Formula  Space group  System  Method  K0 [GPa]  lab value
Cr2GaC  P63/mmc  -  r²SCAN+rVV10  147  bulk modulus 188 GPa (powder, synchrotron XRD in a diamond anvil cell to 50 GPa)
SmMn2O5  Pbam  -  r²SCAN+U  174  -
monoclinic ZrO2  -  -  BLYP  180  bulk modulus 210 GPa (ZrO2 type, 7-coordinated)
Zr2MoGe2  P4/mbm  on the lattice of Ti2MoGe2  DFT (PBEsol)  281  -
CdHg2ZnTe4  I-4  -  SevenNet-l3i5 (machine-learned potential)  36  -
Y2Ir2Cu  Immm  -  PET-OMat-S (machine-learned potential)  121  -
ZrPt6Ag  P4/mmm  -  DFT (PBEsol)  243  -
TlO  R-3m  -  DFT (r2SCAN)  92  -